compound; symmetry; case; measured; method; remark; result
neodymium molybdenum oxide Nd2Mo4O15; P-1; -; -; r2SCAN shifted to the HSE06 gap; 4f levels left out; "energy at which direct absorption first reaches 1 per micrometre 4.59 eV; computed blueshift of the absorption onset from the bandgap 0.08 eV; energy at which direct absorption first reaches 10 per micrometre 5.09 eV; direct optical absorption coefficient α at λ = 589 nm 0.00 per μm; photovoltaic efficiency limit of a 0.5 μm film from direct optical transitions 0.0 %"
CdHg2Te2S; Cmc21; at 300 K; -; r2SCAN+rVV10; -; "lattice heat conductivity 0.43 W/(m·K); κ_lat without phonon-isotope scattering 0.43 W/(m·K); phonon thermal conductivity for a grain size of 100 nm 0.36 W/(m·K); thermal diffusivity α (lattice only) 0.34 mm²/s; volumetric heat capacity at constant volume 1.28 MJ/(m³ K); heat-capacity-weighted anharmonic linewidth-to-frequency ratio in percent 7.4"
Ba2CaIn2O6; I4/mmm; -; -; hybrid DFT (HSE06); -; computed E_gap 2.3 eV
Sr2Mg5Ag4; Immm; -; -; DFT (r2SCAN); -; "mean Bader charge on strontium atoms 1.29 e; mean Bader charge on magnesium atoms 0.94 e; mean Bader charge on silver atoms -1.82 e"
YGaO3; Pm-3m; -; -; hybrid DFT (HSE06); -; atomic volume 11 Å³/atom
WEuRaKO6; F-43m; -; -; DFT (r2SCAN); -; atomic volume 15 Å³/atom
K-Ag-Bi compound K3Ag3Bi2; R-3m; -; -; r2SCAN+rVV10 shifted to the HSE06 gap; -; "zero-frequency electronic refractive index 3.17; clamped-ion dielectric permittivity ε(∞) 10.0; real part of the complex refractive index at 589 nm 4.90; long-wavelength birefringence 0.228; refractive-index anisotropy at 589 nm 1.825; energy at which direct absorption first reaches 1 per micrometre 1.50 eV"
MnPd3Ni4; I4/mmm; -; -; DFT (r2SCAN); -; "N(E) within ~0.2 eV of EF 0.798 states/eV per atom; DOS spin polarization near EF -63.11 %; G_VRH 80.88 GPa; Young's modulus (Voigt–Reuss–Hill average) 211.5 GPa; C11 253.6 GPa; C12 150.5 GPa"
sodium cobalt protactinium oxide NaCoPaO4; Imma; -; -; r2SCAN+U; -; total magnetic moment per atom 0.0 μ_B/atom
lutetium zirconium oxide Lu4Zr3O12; P1; -; -; DFT (r2SCAN); signs depend on the cell's orientation; "frequency-doubling coefficient d22 0.89 pm/V; frequency-doubling coefficient d12 0.74 pm/V; frequency-doubling coefficient d31 0.52 pm/V; frequency-doubling coefficient d33 0.44 pm/V; frequency-doubling coefficient d16 -0.36 pm/V; frequency-doubling coefficient d11 0.25 pm/V"
Zr2CoNiGe2; Pmc21; 1 + 1 superlattice; -; DFT (PBEsol); -; "N(E) within ~0.4 eV of EF 0.683 states/eV per atom; G_VRH 90.01 GPa; Young's modulus (Voigt–Reuss–Hill average) 229.6 GPa; maximum zone-centre vibrational frequency of the computational cell 288.5 cm^-1; Poisson's ratio (Voigt–Reuss–Hill average) 0.276; polycrystalline longitudinal elastic wave velocity vl 5.971 km s⁻¹"
CrMnGaC; P-3m1; -; -; DFT (r2SCAN); -; density of states at the Fermi level 0.39 per eV per atom
Sc2Sr3Ge3O12; Ia-3d; temperature: 300; -; Boltzmann equation in PET-MAD, on a structure that the potential relaxed and DFT didn't; -; "wave-like tunneling fraction of κL at 300 K from the Boltzmann transport equation with a machine learning potential 13.56 %; relative weight of the four-phonon channel in the scattering of phonons that carry heat, from MLIP-based Boltzmann transport at 300 K 3.2 %; mean free path above which phonons carry half of the heat at 300 K (Boltzmann transport, machine-learned potential) 77.5 nm; BTE-calculated a-axis lattice thermal conductivity κL at T = 300 K using a machine learning potential (MLP) 6.47 W/(m·K); MLIP-BTE κl ∥ b at 300 K 6.47 W/(m·K); c-axis κ_lat at 300 K from Boltzmann transport with a machine-learned force field 6.47 W/(m·K)"
MgHTe; C2/m; -; -; r2SCAN+rVV10; -; computed E_gap 3.2 eV
Zr2SnC MAX phase; P63/mmc; (20-21) surface; -; DFT (r2SCAN); -; surface formation energy 1.7 J m-2
CdZnSr4Si4O2S12; P-4; +2% uniaxial strain along [100]; -; DFT (PBEsol); -; atomic volume 22 Å³/atom
Fe-Co-Ni compound Fe2Co5Ni; I4/mmm; -3% uniaxial strain along [001]; -; BEEF-vdW; -; atomic volume 11 Å³/atom
cesium potassium thallium chloride Cs2KTlCl6; Fm-3m; -; -; r2SCAN+rVV10; -; "energy above the hull (EAH) 13 meV per atom; cohesive energy 3.11 eV atom⁻¹; theoretical density 3.62 g cm⁻³; formation energy per atom including spin-orbit coupling -1.827 eV atom⁻¹"
magnesium antimonide Mg5Sb3; Cm; -; -; r2SCAN+rVV10; -; "mean Bader basin volume V_Bader of Mg 8.9 Å³; mean Bader basin volume V_Bader of Sb 56.6 Å³"
La-Rh-Pt-Sn compound LaRhPtSn2; P4/nmm; -; -; DFT (r2SCAN); -; "L* 77; a* -1; colour coordinate b* 9; colour coordinate C* (CIELAB) 9"
Mg-Pd-Au compound Mg3Pd4Au; Pmmm; -; -; DFT (r2SCAN); -; computed band-gap energy (incl. SOC) 0.00 eV
zirconium vanadium fluoride Zr3VF15; R-3c; -; -; r2SCAN+U; -; "energy above the hull (EAH) 2 meV per atom; theoretical density 4.44 g cm⁻³"
copper gallium aluminum sulfide Cu2GaAlS4; I-42m; at 300 K; -; DFT (r2SCAN); -; "a-axis κph within one 100 nm crystallite 4.0 W/(m·K); κL along b in a single 100 nm grain 4.0 W/(m·K); c-axis lattice thermal conductivity of a single 100 nm grain 2.7 W/(m·K)"
Pd; -; (100) surface; work function = 5.48 eV ((100) face, from a review of measurements); DFT (r2SCAN); -; workfunction 5.0 eV
scandium indium sulfide ScInS2; R-3m; Cd_In center, 1 in 7; -; DFT (LDA); doubtful; "M_tot per cell 0.000 μ_B; largest local spin magnetic moment μ_spin 0.000 μ_B"
Ga2In3B2P7; R3m; -; -; DFT (PBEsol); without LO-TO splitting; highest-frequency Γ mode without LO–TO splitting 712 cm^-1
Mg10Ag3Ga3; P-62m; -; -; DFT (r2SCAN); -; B0 52 GPa
a-Ta-Zr-Hf-Si-O (cation ratio Ta:Zr:Hf:Si = 32:31:25:12); -; -; -; r2SCAN+rVV10; "a learned potential made the glass; this method failed its lab check; its conductivities tend to be low"; "thermal conductivity at 300 K from Allen-Feldman theory 0.726 W/(m·K); thermal diffusivity (300 K) 0.320 mm²/s"
Ti-Mn-Fe compound Ti2MnFe3; R-3m; -; -; DFT (r2SCAN); -; "bare plasma frequency ωpl 3.46 eV; root-mean-square Fermi velocity 3.94 ×10⁵ m/s; ρ0λ product 17.3 ×10⁻¹⁶ Ω m²; lowest Drude plasma frequency 3.24 eV; largest intraband plasma frequency 3.57 eV; ρλ product along the best axis 16.2 ×10⁻¹⁶ Ω m²"
CsNaO; P4/nmm; -; -; DFT (LDA); doubtful: it relaxed to a cell whose proportions differ from the given one's by over 8%; heat of formation -1.5 eV atom⁻¹
indium gallium zinc oxide InGaZnO4; P2/m; Mg_Zn-F_i associate, an ordered alloy; -; hybrid DFT (HSE06); "Mg_Zn–F_i(+1) can rearrange into a lower defect; Mg_Zn–F_i can rearrange into a lower defect; the host may rearrange around Mg_Zn–F_i(+1); F_i(+1) can rearrange into a lower defect; F_i can rearrange into a lower defect"; Eb (Mg_Zn^× + F_i^• ⇌ (Mg_Zn–F_i)^•, energy released on pairing) 0.29 eV
uranium rhodium germanide URh2Ge2; I4/mmm; -; -; DFT (r2SCAN); -; ρ × λ (worst axis) 20.2 ×10⁻¹⁶ Ω m²